Q: What does r2SCAN meta-GGA give for Be3Zn5S8 (P3m1) (remark: without LO-TO splitting)?
A: The highest-frequency Γ mode without LO–TO splitting is 630 1/cm.

Task: estimate the r2SCAN meta-GGA result for Al2O6W (P42/mnm, #136) (remark: without LO-TO splitting).
Answer: highest-frequency Γ mode without LO–TO splitting 905 1/cm

Task: estimate the r2SCAN+rVV10 result for BiHgN (P-1, #2) (remark: has imaginary modes; without LO-TO splitting).
Answer: highest-frequency Γ mode without LO–TO splitting 2378 1/cm

Q: What does r2SCAN+rVV10, harmonic give for InTe (Fm-3m, #225) (remark: without LO-TO splitting)?
A: The highest-frequency Γ mode without LO–TO splitting is 87 1/cm.

Task: estimate the MACE-MPA-0 (machine-learned potential) result for CuPPd (P4/nmm, #129) (remark: without LO-TO splitting).
Answer: highest-frequency Γ mode without LO–TO splitting 314 1/cm

Q: What does PET-OMAD-S (machine-learned potential) give for B2NP (P-4m2, #115) (at p = 6 GPa) (remark: without LO-TO splitting)?
A: The highest-frequency Γ mode without LO–TO splitting is 921 1/cm.

Task: estimate the GFN1-xTB (tight binding) result for CdPb3Se4 (C2/m, #12) (remark: without LO-TO splitting).
Answer: highest-frequency Γ mode without LO–TO splitting 177 1/cm

Task: estimate the r2SCAN+U result for Sr4CrRuO8 (Cmmm) (remark: without LO-TO splitting).
Answer: highest-frequency Γ mode without LO–TO splitting 788 1/cm

Task: estimate the GGA-PBEsol result for BiLaO2Se (P21/m, #11) (-1.5% axial strain in the [001] direction) (remark: without LO-TO splitting).
Answer: highest-frequency Γ mode without LO–TO splitting 441 1/cm

Q: What does r2SCAN meta-GGA give for C5Mo6 (C2/m, #12) (remark: without LO-TO splitting)?
A: The highest-frequency Γ mode without LO–TO splitting is 793 1/cm.

Q: What does r2SCAN meta-GGA give for CdPd7 (Fm-3m, #225) (-2.4% axial strain in the [110] direction) (remark: without LO-TO splitting)?
A: The highest-frequency Γ mode without LO–TO splitting is 229 1/cm.

Q: What does r2SCAN meta-GGA give for Al2SiZr (I4/mmm, #139) (remark: without LO-TO splitting)?
A: The highest-frequency Γ mode without LO–TO splitting is 339 1/cm.

Task: estimate the r2SCAN meta-GGA result for orthorhombic Mn2B (Fddd) (remark: without LO-TO splitting).
Answer: highest-frequency Γ mode without LO–TO splitting 634 1/cm

Task: estimate the PET-OMAD-S (machine-learned potential) result for Na3SSe3Ta (Cm, #8) (remark: without LO-TO splitting).
Answer: highest-frequency Γ mode without LO–TO splitting 412 1/cm

Task: estimate the SevenNet-l3i5 (machine-learned potential) result for RbCO3 (R-3c) (on the lattice of CsCO3) (remark: without LO-TO splitting).
Answer: highest-frequency Γ mode without LO–TO splitting 1398 1/cm

Task: estimate the r2SCAN meta-GGA result for F13Hf2Na5 (C2/m, #12) (remark: without LO-TO splitting).
Answer: highest-frequency Γ mode without LO–TO splitting 586 1/cm

Experiment gives AgAlO2 (3-layer polytype, R-3m) a highest zone-centre phonon of 711 cm⁻¹ (powder, Raman).
Q: What does r2SCAN meta-GGA give for 2H delafossite AgAlO2 (remark: without LO-TO splitting)?
A: The highest-frequency Γ mode without LO–TO splitting is 807 1/cm.

Task: estimate the GGA-PBEsol result for CoHf3Sb2Ti3 (P-62m, #189) (remark: without LO-TO splitting).
Answer: highest-frequency Γ mode without LO–TO splitting 241 1/cm

In experiments on unstrained CN (Pbca), the highest zone-centre phonon is 2340 cm⁻¹ (20 K, Raman spectroscopy).
Task: estimate the GGA-PBEsol result for CN (Pnnm, #58) (-4.5% (010) biaxial strain) (remark: without LO-TO splitting).
Answer: highest-frequency Γ mode without LO–TO splitting 1473 1/cm

Q: What does r2SCAN meta-GGA give for ordered In0.2Al0.8P0.6As0.4 (I-4m2, #119) (at the lattice parameters of InGa4P3As2) (remark: without LO-TO splitting)?
A: The highest-frequency Γ mode without LO–TO splitting is 455 1/cm.

As measured, Pr2O3 (P-3m1) has a highest zone-centre phonon of 413 cm⁻¹ (single crystal, Raman spectroscopy).
Task: estimate the r2SCAN meta-GGA result for Pr2O3 (Ia-3) (remark: without LO-TO splitting).
Answer: highest-frequency Γ mode without LO–TO splitting 539 1/cm

Q: What does r2SCAN meta-GGA give for Al7AsP6 (R3m, #160) (remark: without LO-TO splitting)?
A: The highest-frequency Γ mode without LO–TO splitting is 487 1/cm.

Q: What does r2SCAN meta-GGA give for KUO3I (P21/m) (remark: without LO-TO splitting)?
A: The highest-frequency Γ mode without LO–TO splitting is 826 1/cm.

Q: What does CHGNet 0.3.0 (machine-learned potential) give for Ruddlesden-Popper Ba2SnO4 (I4/mmm) (+3% shear strain between [001] and [100]) (remark: without LO-TO splitting)?
A: The highest-frequency Γ mode without LO–TO splitting is 513 1/cm.